compound; space group; case; method; remark; result; lab value
C10H18BF3NO3PS; P-1; -; r2SCAN+rVV10; -; "modulus of the sulfur nuclear quadrupole coupling e²Qq/h 5.46 MHz; maximum sulfur nuclear quadrupole resonance (NQR) frequency 2.77 MHz"; -
RbFe2S3; Cmcm; -; r2SCAN; -; "electron effective mass along the c axis 14 m₀; electron effective mass along the a axis 21 m₀; conduction-band effective mass along b 30 m₀"; -
ordered Na0.5Li0.5CsS; C2/m; -; PBEsol; -; V/N 32.3 A^3/atom; -
Na2PtH6; Fm-3m; H interstitial, in equilibrium with the phases into which the crystal would decompose; r2SCAN with HSE06 band edges; -; defect formation enthalpy with the Fermi energy at midgap 1.21 eV; -
GdScS2I2; Pmm2; -; r2SCAN+rVV10; -; "antiferromagnetic-to-paramagnetic transition temperature 1.2 K; mean-field transition temperature TMF 5.6 K; paramagnetic Curie temperature θp -6.8 K; spin-wave bandwidth 0.42 meV; largest spin-wave velocity 0.31 km s⁻¹"; -
MgPt2Al; I4/mmm; -; HSE06; -; "density of states within about 0.2 eV of the Fermi energy 0.181 states/eV per atom; average band velocity magnitude at EF 12.63 10⁵ m/s; G_Hill 73.72 GPa; VRH-averaged elastic modulus E 193.5 GPa; elastic stiffness coefficient c11 235.2 GPa; elastic stiffness coefficient c12 148.4 GPa"; -
Tb2RuB6; Pbam; -; r2SCAN; -; "interband ε2 at 3 eV 16; interband ε2 at 5 eV 8.8"; -
Rb2HoYO4; P-3m1; -; r2SCAN; -; "basal-plane hole effective mass 2.5 m₀; hole effective mass along [001] 40 m₀"; -
DyIrSi; Pnma; -; r2SCAN; -; "shear modulus 78.4 GPa; elastic modulus 201 GPa; Poisson's ratio ν 0.28; ρ_calc 11.9 g cm⁻³; bulk modulus −V(∂P/∂V) 155 GPa; universal elastic anisotropy (AU) 0.74"; -
RbSn2Br5; I4/mcm; on the r2SCAN+rVV10 structure; HISS; -; calculated minimum direct energy gap 3.54 eV; optical gap 3.08 eV (powder, 295 K, diffuse reflectance)
KPbAs; P63mc; -; r2SCAN+rVV10; -; "EFG Vzz (As) -7.60 ×10²¹ V/m²; electric field gradient asymmetry η at the arsenic nucleus 0.00; modulus of the arsenic nuclear quadrupole coupling e²Qq/h 57.1 MHz; maximum arsenic nuclear quadrupole resonance (NQR) frequency 28.6 MHz"; -
WNi9Al2; P4/mmm; -; r2SCAN; -; "shear modulus 109 GPa; elastic modulus 282 GPa; Poisson's ratio ν 0.29; ρ_calc 9.50 g cm⁻³; bulk modulus −V(∂P/∂V) 222 GPa; universal elastic anisotropy (AU) 0.90"; -
Na3Mn(CO3)(PO4); P21/m; -; HSE06; -; largest absolute integrated magnetization in any Mn atomic sphere 4.21 μB; -
BaCu4TiO(PO4)4; P4/nmm; -; r2SCAN+U; -; "modulus of the copper nuclear quadrupole coupling e²Qq/h 69.7 MHz; maximum copper nuclear quadrupole resonance (NQR) frequency 34.8 MHz; EFG Vzz (Ti) 0.44 ×10²¹ V/m²; electric field gradient asymmetry η at the titanium nucleus 0.00; modulus of the titanium nuclear quadrupole coupling e²Qq/h 2.65 MHz; maximum titanium nuclear quadrupole resonance (NQR) frequency 0.569 MHz"; -
Nb3SeCl7; P3m1; -; r2SCAN+rVV10; -; "number of 4d electrons per niobium atom in filled states 3.9; number of 4p electrons per selenium atom in filled states 4.2; mean energy of the filled selenium 4p states measured from the valence band edge -2.61 eV; number of 3p electrons per chlorine atom in filled states 5.3; mean energy of the filled chlorine 3p states measured from the valence band edge -4.22 eV"; -
La4RuPd3; Pmm2; -; r2SCAN; -; "shear modulus 18.5 GPa; elastic modulus 50.9 GPa; Poisson's ratio ν 0.38; ρ_calc 8.11 g cm⁻³; bulk modulus −V(∂P/∂V) 68.9 GPa; universal elastic anisotropy (AU) 1.1"; -
ordered Sn0.25Ge0.75Te; R3m; -; r2SCAN+rVV10; -; incompressibility 34 GPa; Sn0.25Ge0.75Te (alloy, R3m): bulk modulus 34 GPa (resonant ultrasound spectroscopy at room temperature)
CuGaGeTe4; I-4; (001) surface, ending in 2 Te over CuGe, from the bulk band edges; HSE06; -; surface ionization energy 5.25 eV; -
CsAl2TaO6; I41/a; -; HSE06; -; calculated electronic band gap 5.44 eV; -
zinc hexafluoroantimonate (ZnSb2F12); P-1; -; r2SCAN+rVV10; -; "B/G 1.48; longitudinal elastic wave velocity (vl) 3.44 km s⁻¹; shear-wave speed cs 2.05 km s⁻¹; mean acoustic wave velocity 2.27 km s⁻¹; Debye characteristic temperature 289 K; minimum phonon thermal conductivity 0.77 W/(m K)"; -
BaSO4; Pnma; K on Ba's site; r2SCAN with HSE06 band edges; further charges may be stable; "ZPL energy for electron capture by the 0 charge state 6.58 eV; Franck–Condon shift for electron capture at charge 0 1.39 eV; mean phonon energy ħω for electron capture at q = 0 75 meV; classical CC-diagram barrier to nonradiative electron trapping by a defect of charge 0 4.87 eV; peak emission energy Eem for electron capture at charge 0 (if radiative) 5.20 eV; FWHM at 300 K of the luminescence from electron capture by a centre of charge 0 0.80 eV"; -
TmNi2B2C; I4/mmm; -; revPBE; -; formation energy -0.50 eV atom⁻¹; -
Ti3Ni2Si3Ge; Cm; -; r2SCAN; -; density of states within about 0.2 eV of the Fermi energy 0.443 states/eV per atom; -
K2LiTl3I6; C2/m; -; r2SCAN+rVV10; -; "mean net atomic charge of K from Bader analysis 0.82 e; mean net atomic charge of Li from Bader analysis 0.92 e; mean net atomic charge of Tl from Bader analysis 0.59 e; mean net atomic charge of I from Bader analysis -0.72 e"; -